{"compound": "AuCu", "space_group": "Pm3̄m, cubic", "method": "GGA-PBEsol", "remark": "without LO-TO splitting", "top optical phonon [cm⁻¹]": 188}
{"compound": "Li₆VCl₈ Suzuki phase", "method": "r2SCAN+U", "remark": "without LO-TO splitting", "top optical phonon [cm⁻¹]": 398}
{"compound": "KYS₂", "space_group": "R3̄m, rhombohedral", "system": "+2% biaxial strain in the (11-20) plane", "method": "PET-OMAD-S (machine-learned potential)", "remark": "without LO-TO splitting", "top optical phonon [cm⁻¹]": 260}
{"compound": "AlPSeS₃", "space_group": "P1, triclinic", "method": "r²SCAN", "remark": "without LO-TO splitting", "top optical phonon [cm⁻¹]": 539}
{"compound": "chalcopyrite silver thiogallate", "space_group": "I4̄2d, tetragonal", "method": "r²SCAN", "remark": "without LO-TO splitting", "top optical phonon [cm⁻¹]": 359, "experiment": "highest zone-centre phonon 368 cm⁻¹ (a transverse E mode)"}
{"compound": "Cs₃K₂AgSb₂", "space_group": "R3̄m, rhombohedral", "system": "-4.5% biaxial strain in the (0001) plane, other dimensions held", "method": "r²SCAN", "remark": "without LO-TO splitting", "top optical phonon [cm⁻¹]": 181}
{"compound": "Rh₂CuNi₃", "space_group": "Cmmm, orthorhombic", "method": "r²SCAN", "remark": "without LO-TO splitting", "top optical phonon [cm⁻¹]": 293}
{"compound": "TaNb₃C₂As₂", "space_group": "P3m1, trigonal", "system": "on the lattice of TaNb3C2P2", "method": "PET-OMat-S (machine-learned potential)", "remark": "without LO-TO splitting", "top optical phonon [cm⁻¹]": 645}
{"compound": "Ag₃NbTe₂Se₂", "space_group": "Cmm2, orthorhombic", "method": "r2SCAN+rVV10", "remark": "without LO-TO splitting", "top optical phonon [cm⁻¹]": 284}
{"compound": "RhNi2Al3", "space_group": "P4/mmm", "method": "PET-OMat-S (machine-learned potential)", "remark": "without LO-TO splitting", "top optical phonon [cm⁻¹]": 359}
{"compound": "DyPdPb", "space_group": "P6̄2m, hexagonal", "method": "r²SCAN", "remark": "without LO-TO splitting", "top optical phonon [cm⁻¹]": 148}
{"compound": "Al10Si2O19", "space_group": "Pm", "method": "r²SCAN", "remark": "without LO-TO splitting", "top optical phonon [cm⁻¹]": 1074}
{"compound": "CuAsS₂", "space_group": "Pnma, orthorhombic", "method": "r2SCAN+rVV10", "remark": "without LO-TO splitting", "top optical phonon [cm⁻¹]": 377}
{"compound": "MgCu₂SiTe₃Se", "space_group": "Cm, monoclinic", "method": "PET-OMat-S (machine-learned potential)", "remark": "without LO-TO splitting", "top optical phonon [cm⁻¹]": 357}
{"compound": "Rb₂NaAsBr₂Cl₄", "space_group": "I4/mmm, tetragonal", "system": "on the lattice of Cs2NaAsBr2Cl4", "method": "GGA-PBEsol", "remark": "without LO-TO splitting", "top optical phonon [cm⁻¹]": 258}
{"compound": "Dy₄Rh₇Ge₆", "space_group": "Im3̄m, cubic", "method": "r²SCAN", "remark": "without LO-TO splitting", "top optical phonon [cm⁻¹]": 254}